{"formula": "C2H8ClN5O", "sg": "P-1, #2", "xc": "r2SCAN+rVV10", "C24 [GPa]": -0.8, "C25 [GPa]": -1.3, "C26 [GPa]": 1.0, "C34 [GPa]": 0.2, "C35 [GPa]": 3.0, "C36 [GPa]": 1.5}
{"formula": "Ti4Ni15Ga", "sg": "P4/mmm, #123", "xc": "r2SCAN", "Ti 3d PDOS at EF (states/eV/Ti atom)": 0.092, "Ni 3d PDOS at EF (states/eV/Ni atom)": 0.30, "Ga 4s PDOS at EF (states/eV/Ga atom)": 0.015, "Ga 4p PDOS at EF (states/eV/Ga atom)": 0.078}
{"formula": "2H-WSe2", "sg": "P63/mmc", "case": "W 4f7/2 core level", "xc": "HSE06", "core-level binding energy referenced to the VBM [eV]": 31.85}
{"formula": "(101) PrRh2P2 surface", "sg": "P4/nmm, #129", "case": "terminated by a half-occupied layer of Pr, with RhP beneath", "xc": "r2SCAN", "surface formation energy [J/m2]": 1.23}
{"formula": "K3Lu(PO4)2", "sg": "P-3, #147", "xc": "r2SCAN + SOC", "valence-band spin-splitting energy [meV]": 0.00, "valence-band linear Rashba/Dresselhaus spin-splitting coefficient [eV Å]": 0.00, "conduction-band spin splitting [meV]": 0.00, "spin-splitting parameter α of the conduction band [eV Å]": 0.00}
{"formula": "GdAl2", "sg": "P6/mmm, #191", "xc": "PET-OMat-S (machine-learned potential)", "atomic volume [Å³/atom]": 21.5}
{"formula": "U2Ir3Si5", "sg": "Ibam, #72", "xc": "r2SCAN", "Si 3p PDOS per atom integrated over occupied states": 2.6, "occupied Si 3p band center relative to the Fermi level [eV]": -4.27}
{"formula": "Ga2MoO6", "sg": "P42/mnm, #136", "case": "holes", "xc": "r2SCAN + SOC", "remark": "The undoped crystal's own electrons and holes change the coefficient by 10 μV/K or more up to 10¹⁸ per cm³ at 900 K, and the second set's often at heavier doping and lower temperature too. Those values hang on the gap, and on giving electrons and holes the same relaxation time. r2SCAN usually makes a gap too narrow. HSE06 gives these bands a gap of 2.00 eV", "peak thermoelectric power factor per relaxation time at 300 K [×10¹⁰ W/(m K² s)]": 5.4, "peak thermoelectric power factor per relaxation time at 600 K [×10¹⁰ W/(m K² s)]": 14, "peak thermoelectric power factor per relaxation time at 900 K [×10¹⁰ W/(m K² s)]": 24}
{"formula": "Pb2Ti4O9F2", "sg": "C2/m", "case": "-1% biaxial strain in the (010) plane", "xc": "optB88-vdW", "calculated Eg [eV]": 2.30, "experimental value": "unstrained Pb2Ti4O9F2 (C2/m): band gap = 3.0 eV (powder, UV-visible diffuse reflectance)"}
{"formula": "K11Cd2Sb5", "sg": "P-1, #2", "xc": "r2SCAN+rVV10", "E_form [eV atom⁻¹]": -0.57}
{"formula": "(10-11) CaAs surface", "sg": "P-62m, #189", "xc": "r2SCAN", "surface formation energy [J/m2]": 0.84}
{"formula": "wurtzite BeSe", "sg": "P63mc", "xc": "r2SCAN + SOC", "r2SCAN gap with SOC [eV]": 3.57, "experimental value": "BeSe (F-43m): band gap = 4.0 eV"}
{"formula": "ThCr2Si2-type BaCu2S2", "xc": "HSE06", "high-frequency dielectric constant": 6.99, "refraction index": 2.64, "birefringence magnitude": 0.044, "R (below Eg)": 0.204, "αel [Å³ per formula unit]": 15.2}
{"formula": "CuP2S6", "sg": "C2/c, #15", "xc": "HSE06", "size of the largest magnetic moment inside any copper atomic sphere [Bohr magnetons]": 0.39}
{"formula": "RbCeZn2Cl8", "sg": "R-3, #148", "xc": "HSE06", "calculated minimum direct band gap [eV]": 4.86}
{"formula": "KClF2", "sg": "P63/mmc, #194", "xc": "r2SCAN", "remark": "without LO-TO splitting", "highest-frequency Γ mode without LO–TO splitting [cm^-1]": 584}